Calculated properties

LaMnSi3 (I4mm)
functional: PBEsol
V/N: 17.0 Å³ per atom

MgYAu2Zn2 (P-3m1)
functional: r2SCAN
V/N: 18.9 Å³ per atom

LaNbSi (P4/nmm)
functional: rev-vdW-DF2
V/N: 22.6 Å³ per atom

triclinic SnMoO4F2 (No. 2)
functional: r2SCAN+rVV10
V/N: 13.1 Å³ per atom

triclinic Li8Ta2O9 (No. 2)
functional: r2SCAN
V/N: 9.5 Å³ per atom

ZrI2Br (Cmcm)
functional: r2SCAN+rVV10
V/N: 35.9 Å³ per atom

Al2Sc3N5 (C2/m)
functional: PET-MAD-S 1.6 (machine-learned potential)
V/N: 10.1 Å³ per atom

CaYAgTe3 (Cmcm)
functional: r2SCAN+SOC
V/N: 29.9 Å³ per atom

trigonal Sc2O2S (No. 164)
functional: r2SCAN
V/N: 13.5 Å³ per atom
observed: Sc2O2S (P63/mmc): volume 13.43 Å³/atom (diffraction)

orthorhombic Sc6TiIn5 (No. 65)
functional: r2SCAN
V/N: 22.1 Å³ per atom

orthorhombic RuPt2 (No. 63)
functional: r2SCAN
V/N: 14.7 Å³ per atom

cubic Te (No. 221), pressure: 1.5 GPa
functional: HSE12s
V/N: 30.5 Å³ per atom
observed: Te (P3121) at ambient pressure: volume 34.00 Å³/atom (diffraction)

Fr2Tl3F5 (C2/m)
functional: r2SCAN
V/N: 24.8 Å³ per atom

orthorhombic CoPt3Ni2Si3 (No. 44)
functional: MACE-MPA-0 (machine-learned potential)
V/N: 13.6 Å³ per atom

tetragonal KAlS2 (No. 119)
functional: MACE-MPA-0 (machine-learned potential)
V/N: 23.0 Å³ per atom

cubic LaH3 (No. 221)
functional: HSE06
V/N: 24.7 Å³ per atom